DFT results

Within optB88-vdW, In$_3$Rh in Pm-3m, No. 221 is found to have an average volume per atom of 20.7 A^3/atom.

Within r2SCAN+rVV10, SbICl2 in P21/m is found to have an average volume per atom of 32.4 A^3/atom.

F8 Th1 V2 in P422 was studied in r2SCAN+U, where its average volume per atom equals 19.7 A^3/atom.

In experiments on SrP2O6 (P21/c), the volume is 13.76 Å³/atom (diffraction). SrP$_2$O$_6$ in Pc, No. 7 was studied in r²SCAN, where its average volume per atom equals 13.6 A^3/atom.

Pb$_3$BaSe$_4$ in Pm-3m, No. 221 was studied in GGA-PBEsol, where its average volume per atom equals 30.2 A^3/atom.

When NaO4Cl (F-43m) is measured, the volume is 15.88 Å³/atom (diffraction). Within GGA-PBEsol, cubic NaO$_4$Cl is found to have an average volume per atom of 16.2 A^3/atom.

zinc-blende BeSe in F-43m, No. 216 (-1.5% strain applied along the [111] axis) was studied in GGA-PBEsol, where its average volume per atom equals 16.8 A^3/atom.

Within r²SCAN, L10 AlTi (under 15 GPa pressure) is found to have an average volume per atom of 14.5 A^3/atom.

Within r²SCAN, GaPtRhFe in I-4m2, No. 119 is found to have an average volume per atom of 13.9 A^3/atom.

Within r²SCAN, AlTi$_3$B$_2$ in Pmmm, No. 47 is found to have an average volume per atom of 12.4 A^3/atom.

Experiment gives FeCuBaF7 (Cc) a volume of 13.19 Å³/atom (diffraction). FeCuBaF$_7$ in Cc, No. 9 was studied in r²SCAN, where its average volume per atom equals 13.3 A^3/atom.

TeSe$_2$ in P-3m1, No. 164 was studied in optB86b-vdW, where its average volume per atom equals 26.9 A^3/atom.

K3NaBe2F8 in P-3m1 was studied in r²SCAN, where its average volume per atom equals 13.7 A^3/atom.

SrGe2As2 in R-3m was studied in vdW-DF3-opt2, where its average volume per atom equals 24.1 A^3/atom.

Within r²SCAN, Zn$_2$HgF$_6$ in Pmn2$_1$, No. 31 is found to have an average volume per atom of 12.9 A^3/atom.

Experiment gives CuYAs2 (P4/nmm) a volume of 18.67 Å³/atom (293 K, diffraction). Within GGA-PBEsol, CuYAs$_2$ in P4/nmm, No. 129 is found to have an average volume per atom of 18.1 A^3/atom.